DFT results

Compound  Space group  Functional  Result  expt.
rhombohedral Th2Fe7  -  r2SCAN  energy above hull (E_hull) 35 meV/atom; cohesive energy per atom 4.91 eV/atom; total density of states (TDOS) at EF 0.76 per eV per atom; unrenormalized Sommerfeld coefficient γ0 16.20 mJ/(mol K²); theoretical density 9.86 g/cm^3; formation energy E_f calculated with spin–orbit coupling (SOC) 0.018 eV/atom  -
monoclinic ordered Zr0.5Ti0.5Nb2  P2/m  r2SCAN  energy above hull (E_hull) 71 meV/atom; cohesive energy per atom 5.95 eV/atom; total density of states (TDOS) at EF 1.30 per eV per atom; unrenormalized Sommerfeld coefficient γ0 9.21 mJ/(mol K²); theoretical density 7.57 g/cm^3  -
orthorhombic SrAg  Cmcm  r2SCAN  energy above hull (E_hull) 0.0 meV/atom; cohesive energy per atom 2.62 eV/atom; total density of states (TDOS) at EF 0.61 per eV per atom; unrenormalized Sommerfeld coefficient γ0 2.88 mJ/(mol K²); theoretical density 5.13 g/cm^3  SrAg (orthorhombic, Pnma): density 5.13 g/cm³ (X-ray diffraction)
MgMnIrO6  P-31c  r2SCAN+U  energy above hull (E_hull) 152 meV/atom; total density of states (TDOS) at EF 0.14 per eV per atom; unrenormalized Sommerfeld coefficient γ0 2.97 mJ/(mol K²); theoretical density 6.91 g/cm^3; formation energy E_f calculated with spin–orbit coupling (SOC) -1.555 eV/atom  -
cubic EuTiO3  -  r2SCAN  energy above hull (E_hull) 15 meV/atom; cohesive energy per atom 6.53 eV/atom; total density of states (TDOS) at EF 0.26 per eV per atom; unrenormalized Sommerfeld coefficient γ0 3.10 mJ/(mol K²); theoretical density 6.94 g/cm^3  density 6.952 g/cm³ (perovskite type, X-ray cell volume)
orthorhombic Y2Rh5B4  Fmmm  r2SCAN  energy above hull (E_hull) 0.0 meV/atom; cohesive energy per atom 6.26 eV/atom; total density of states (TDOS) at EF 0.34 per eV per atom; unrenormalized Sommerfeld coefficient γ0 8.7 mJ/(mol K²); theoretical density 8.23 g/cm^3  -
tetragonal NiPdAg  P4/nmm  r2SCAN  energy above hull (E_hull) 51 meV/atom; cohesive energy per atom 3.87 eV/atom; total density of states (TDOS) at EF 0.54 per eV per atom; unrenormalized Sommerfeld coefficient γ0 3.78 mJ/(mol K²); theoretical density 10.6 g/cm^3  -
tetragonal Au2PdSn  P4/mmm  r2SCAN  energy above hull (E_hull) 101 meV/atom; cohesive energy per atom 3.70 eV/atom; total density of states (TDOS) at EF 0.42 per eV per atom; unrenormalized Sommerfeld coefficient γ0 4.00 mJ/(mol K²); theoretical density 14.41 g/cm^3; formation energy E_f calculated with spin–orbit coupling (SOC) -0.149 eV/atom  -
hexagonal Sc3Ag3Ge2Si  P-62m  r2SCAN  energy above hull (E_hull) 0.0 meV/atom; cohesive energy per atom 4.27 eV/atom; total density of states (TDOS) at EF 0.15 per eV per atom; unrenormalized Sommerfeld coefficient γ0 3.15 mJ/(mol K²); theoretical density 6.45 g/cm^3  -
monoclinic Ta2PtSe7  C2/m  r2SCAN+rVV10  energy above hull (E_hull) 4 meV/atom; cohesive energy per atom 4.89 eV/atom; total density of states (TDOS) at EF 0.10 per eV per atom; unrenormalized Sommerfeld coefficient γ0 2.4 mJ/(mol K²); theoretical density 8.23 g/cm^3; formation energy E_f calculated with spin–orbit coupling (SOC) -0.712 eV/atom  -
tetragonal La8RhIr5  I-4  r2SCAN  energy above hull (E_hull) 3 meV/atom; cohesive energy per atom 5.94 eV/atom; total density of states (TDOS) at EF 0.65 per eV per atom; unrenormalized Sommerfeld coefficient γ0 21.4 mJ/(mol K²); theoretical density 9.94 g/cm^3; formation energy E_f calculated with spin–orbit coupling (SOC) -0.722 eV/atom  -
tetragonal CeRh2As2  P4/nmm  r2SCAN  energy above hull (E_hull) 0.0 meV/atom; cohesive energy per atom 5.15 eV/atom; total density of states (TDOS) at EF 0.61 per eV per atom; unrenormalized Sommerfeld coefficient γ0 7.15 mJ/(mol K²); theoretical density 9.02 g/cm^3  Sommerfeld coefficient 1000 mJ/(mol K²) (roughly, in a high magnetic field that suppresses superconductivity, in the limit of 0 K, from the heat capacity, on a single crystal)